compound & space group & system & theory & remark & volume [Å^3/atom] & measured \\
\hline
Al1 N1 O1 Zn1 & No. 29 & - & HSE06 & - & 11.1 & - \\
Cu3AsSe3S & R3m & - & HSE06 & - & 20.8 & - \\
Cs3 Ga1 Li2 Mo4 O16 & No. 122 & - & r2SCAN & - & 17.4 & - \\
Bi1 Ga1 O3 & No. 8 & - & AM05 & - & 13.0 & - \\
Ba1 Ge6 Rh4 & No. 121 & - & r2SCAN & - & 18.4 & - \\
Hg3 Se1 Te2 & No. 156 & - & PET-OMat-S (machine-learned potential) & - & 34.9 & - \\
In7 Ir1 Se20 & No. 1 & - & r²SCAN+rVV10 & - & 27.8 & - \\
Ni1 Sn4 & No. 68 & - & r2SCAN & - & 22.8 & - \\
C$_{12}$H$_{28}$Cs$_{2}$MgN$_{12}$O$_{22}$ & No. 2 & - & r²SCAN+rVV10 & - & 9.6 & - \\
Mg2Cd8S6TeSe3 & Pm & at 2 GPa & PBEsol & - & 25.3 & - \\
Co4 Nb5 W1 & No. 123 & uniaxially strained by +1.5% along [001] & PET-OMat-S (machine-learned potential) & doubtful: it relaxed to a cell whose proportions differ from the given one's by over 8% & 15.3 & - \\
B4 Fe3 Ir2 Y2 & No. 69 & - & r2SCAN & - & 12.4 & - \\
Cu1 O6 Pt1 Sb1 & No. 15 & - & r²SCAN+U & - & 11.3 & - \\
Zr$_{0.375}$Ti$_{0.625}$O$_{2}$ & No. 61 & randomly mixed alloy & r2SCAN & - & 11.7 & - \\
Hf1 Ir3 Sc2 & No. 123 & - & r2SCAN & - & 17.0 & - \\
Ag1 Al1 O2 & No. 194 & - & r2SCAN & - & 11.0 & volume = 11.09 Å³/atom (diffraction) \\
RbUReO6 & Imm2 & - & r²SCAN+U & - & 17.0 & - \\
Ba1 Cu1 Fe1 O5 Y1 & No. 99 & - & r2SCAN & - & 12.8 & - \\
Br2 Ti1 & No. 164 & - & r2SCAN & - & 27.7 & - \\
Hf2 N3 Y1 & No. 164 & - & PET-OMat-S (machine-learned potential) & - & 12.5 & - \\
zircon-type ScVO4 & I41/amd & - & r²SCAN+rVV10 & - & 11.6 & volume = 11.72 Å³/atom (diffraction) \\
Al1 Ga1 In2 Se4 & No. 121 & - & PBEsol & - & 24.8 & - \\
Cd1 Pb4 S4 Te1 & No. 87 & - & r2SCAN & - & 27.2 & - \\
Ag2 Au3 Sn2 & No. 2 & - & r2SCAN & - & 20.1 & - \\